DFT results

tetragonal HfRuNiSi2 (#119) was studied in PET-OMat-S (machine-learned potential), where its V/N equals 15 Å³ per atom. fcc Ti (-0.8% biaxial strain parallel to (111)) was studied in PBEsol, where its V/N equals 17 Å³ per atom. Experimentally, unstrained Ti (P63/mmc) has a volume of 17.66 Å³/atom (diffraction).